Computed values

According to DFT-PBEsol, Ni9ZnP2 [P4/mmm] has an elastic modulus C33 of 307.8 GPa, an elastic modulus C44 of 108.9 GPa, a Poisson's ratio (Voigt–Reuss–Hill average) of 0.324, an aggregate compressional wave velocity VP of 6.282 km s⁻¹, a polycrystalline transverse sound velocity of 3.206 km s⁻¹ and a ΘD (elastic) of 489.3 K.

According to rVV10, Sr2CdZnO2S2 [P3m1] (same cell size and shape as Ba2CdZnO2S2) has an elastic modulus C33 of 59.76 GPa, an elastic modulus C44 of 18.55 GPa, a Poisson's ratio (Voigt–Reuss–Hill average) of 0.254, an aggregate compressional wave velocity VP of 3.990 km s⁻¹, a polycrystalline transverse sound velocity of 2.291 km s⁻¹ and a ΘD (elastic) of 265.7 K.

According to DFT-PBEsol, Ta3PdPt2 [P4/mmm] has an elastic modulus C33 of 428.3 GPa, an elastic modulus C44 of 154.3 GPa, a Poisson's ratio (Voigt–Reuss–Hill average) of 0.305, an aggregate compressional wave velocity VP of 4.754 km s⁻¹, a polycrystalline transverse sound velocity of 2.519 km s⁻¹ and a ΘD (elastic) of 333.8 K.

At the DFT-PBEsol level, PbGe9Si2 [P3m1] shows an elastic modulus C33 of 134.9 GPa, an elastic modulus C44 of 30.91 GPa, a Poisson's ratio (Voigt–Reuss–Hill average) of 0.265, an aggregate compressional wave velocity VP of 4.591 km s⁻¹, a polycrystalline transverse sound velocity of 2.596 km s⁻¹ and a ΘD (elastic) of 300.1 K.

According to DFT (LDA), beryl (Be3Al2Si6O18) has an elastic modulus C33 of 285 GPa, an elastic modulus C44 of 62.0 GPa and an elastic modulus C66 of 84.9 GPa. Measurements on Be3Al2Si6O18 (P6/mcc) find a C33 of 277.6 GPa (beryl, single crystal, 298 K), a C44 of 65.3 GPa (beryl, single crystal, 298 K) and a C66 of 86.6 GPa (beryl, single crystal, bending and twisting rods).

According to DFT-PBEsol, Pb4GeSe2Te3 [R3m] has an elastic modulus C33 of 75.23 GPa, an elastic modulus C44 of 49.79 GPa, a Poisson's ratio (Voigt–Reuss–Hill average) of 0.243, an aggregate compressional wave velocity VP of 3.380 km s⁻¹, a polycrystalline transverse sound velocity of 1.969 km s⁻¹ and a ΘD (elastic) of 209.8 K.

According to DFT-PBEsol, CrAs [Pnma] has an elastic modulus C33 of 186 GPa, an elastic modulus C44 of 59.6 GPa and an elastic modulus C66 of 139 GPa.

According to DFT (r2SCAN), Mg2La2Sb2O [I4/mmm] has an elastic modulus C33 of 143.6 GPa, an elastic modulus C44 of 34.67 GPa, a Poisson's ratio (Voigt–Reuss–Hill average) of 0.250, an aggregate compressional wave velocity VP of 4.665 km s⁻¹, a polycrystalline transverse sound velocity of 2.693 km s⁻¹ and a ΘD (elastic) of 310.9 K.

At the r²SCANh level, Lu [P63/mmc] shows an elastic modulus C33 of 121 GPa, an elastic modulus C44 of 39.0 GPa and an elastic modulus C66 of 35.1 GPa. When Lu (P63/mmc) is measured, the C33 is 80.9 GPa (295 K, measured values compiled by Hearmon), the C44 is 26.79 GPa (single crystal, ultrasonic) and the C66 is 28.03 GPa (hcp, single crystal, 198 K).

According to DFT-PBEsol, BeCaSnSiP4 [I-4] has an elastic modulus C33 of 110.8 GPa, an elastic modulus C44 of 0.53 GPa and a Poisson's ratio (Voigt–Reuss–Hill average) of 0.455.

At the optB88-vdW level, EuTiO3 [Pm-3m] shows an elastic modulus C33 of 346 GPa, an elastic modulus C44 of 96.1 GPa and an elastic modulus C66 of 96.1 GPa. In the lab, it shows a C44 of 116.3 GPa (cubic perovskite, single crystal, 288 K, resonant ultrasound spectroscopy).

At the vdW-DF-cx level, galena (PbS) shows an elastic modulus C33 of 152 GPa, an elastic modulus C44 of 18.8 GPa and an elastic modulus C66 of 18.8 GPa. Experiment gives it a C44 of 24.8 GPa (galena, single crystal, 298 K).

At the revPBE level, spinel Sn3N4 shows an elastic modulus C33 of 231 GPa, an elastic modulus C44 of 121 GPa and an elastic modulus C66 of 121 GPa.

According to DFT-PBEsol, LaTiNiAs2 [I-4m2] has an elastic modulus C33 of 118.4 GPa, an elastic modulus C44 of 42.48 GPa, an unscreened plasma energy averaged over polarisation directions of 2.541 eV, a free-carrier plasma energy in the ab plane of 2.625 eV, a c-axis unscreened plasma energy of 2.363 eV and a bulk resistivity × MFP, directional mean of 17.17 10⁻¹⁶ Ω m².

At the r²SCAN+D4 level, bertrandite Be4Si2O7(OH)2 shows an elastic modulus C33 of 243 GPa, an elastic modulus C44 of 98.0 GPa and an elastic modulus C66 of 65.4 GPa.

According to optB86b-vdW, rutile MnF2 [P42/mnm] has an elastic modulus C33 of 156 GPa, an elastic modulus C44 of 25.9 GPa and an elastic modulus C66 of 66.4 GPa. Experiment gives MnF2 (P42/mnm) a C33 of 169.1 GPa (single crystal, 200 K, ultrasonic velocity), a C44 of 32.01 GPa (single crystal, 200 K, ultrasonic velocity) and a C66 of 69.7 GPa (295 K, average of earlier room-temperature measurements).